| compound | symmetry | case | experiment | theory | remark | volume [Å^3/atom] |
|---|---|---|---|---|---|---|
| tetragonal SrRuIrSi2 | I-4m2 | - | - | MS2 | - | 18 |
| CaWO4 | I41/a | - | volume = 13.02 Å³/atom (298 K, diffraction) | r²SCAN+D3 | - | 13 |
| AgTlTe | Cmcm | - | AgTlTe (Pnma): volume = 27.63 Å³/atom (diffraction) | PET-OMat-S (machine-learned potential) | doubtful: it relaxed to a cell whose proportions differ from the given one's by over 8% | 31 |
| rhombohedral CdSnO3 | R-3 | at 10 GPa | - | SevenNet-0 (machine-learned potential) | - | 13 |
| monoclinic Cs3K2OsO6 | C2/m | - | - | r2SCAN meta-GGA | - | 19 |
| triclinic Y3CuSe6 | P-1 | [001] axis strained uniaxially by +1% | - | PET-MAD-S 1.6 (machine-learned potential) | - | 25 |
| tetragonal ordered Sc0.5Al0.5N | I4_1/amd | +0.75% equibiaxial strain in (001) | - | PET-OMAD-S (machine-learned potential) | - | 10 |
| rhombohedral PtAu2Sn3 | R-3c | - | - | r2SCAN meta-GGA | - | 22 |
| monoclinic La2N2Se | C2/c | - | - | r2SCAN meta-GGA | - | 20 |
| Fe13Ge3 | Pm-3m | -3% uniaxial strain along [111] | - | PET-OMat-S (machine-learned potential) | - | 11 |
| orthorhombic B4AlSb3As2 | Imm2 | - | - | r2SCAN meta-GGA | - | 18 |
| K2Nb6P3S6 | P-62m | - | - | r2SCAN meta-GGA | - | 20 |
| tetragonal Ag2CuPTe4 | I-4 | - | - | r²SCAN+rVV10 | - | 28 |
| tetragonal Ca2Y3Zn2N5 | I4/mmm | - | - | r2SCAN meta-GGA | - | 15 |
| monoclinic ordered Ga0.75Al0.25P0.25Sb0.75 | Cm | +1% equibiaxial strain in (010) | - | DFT (PBEsol) | - | 27 |
| monoclinic Rh2O2F3 | C2/c | - | - | r2SCAN meta-GGA | - | 11 |
| orthorhombic TlPbI3 | Cmcm | - | volume = 40.81 Å³/atom (diffraction) | MS2 | - | 41 |
| Ca4BiTe2I | I4/mmm | - | - | DFT (PBEsol) | - | 32 |
| hexagonal BaMnO3 | P-6m2 | - | BaMnO3 (P63/mmc): volume = 13.54 Å³/atom (diffraction) | r²SCAN+U | - | 13 |
| monoclinic SrCoAs2O7 | P2_1/c | - | volume = 13.77 Å³/atom (297 K, diffraction) | r²SCAN+U | - | 14 |
| orthorhombic ordered Sn0.25Si0.75 | Pmmn | [010] axis strained uniaxially by -4.5% | - | PET-OMat-S (machine-learned potential) | - | 23 |
| monoclinic Tl3HoSb2Se6 | C2/m | - | - | r²SCAN+rVV10 | - | 28 |
| TlCu2NbS4 | Ama2 | - | - | r2SCAN meta-GGA | - | 23 |
| orthorhombic CsCuHfSe3 | Cmcm | - | - | r²SCAN+rVV10 | - | 26 |
| orthorhombic Tc3GaAl2Si3 | Pmmn | - | - | HSEsol | - | 13 |
| karrooite (MgTi2O5) | Cmcm | - | volume = 11.37 Å³/atom (diffraction) | r²SCAN+rVV10 | - | 11 |
| hexagonal TbInO3 | P6_3cm | - | volume = 14.14 Å³/atom (273 K, diffraction) | HSEsol | - | 14 |
| orthorhombic Zn7S6Te | Imm2 | - | - | HSE06 hybrid DFT | - | 21 |
| Nb6GaPb | Pm-3 | - | - | r2SCAN meta-GGA | - | 18 |
| orthorhombic YScO3 | Pnma | - | - | DFT (PBEsol) | - | 12 |
| orthorhombic BaAg2TiO4 | I222 | - | - | r2SCAN meta-GGA | - | 16 |
| orthorhombic ordered Cd0.4Zn0.6S0.4Se0.6 | Imm2 | +0.5% equibiaxial strain in (001) | - | r2SCAN meta-GGA | - | 24 |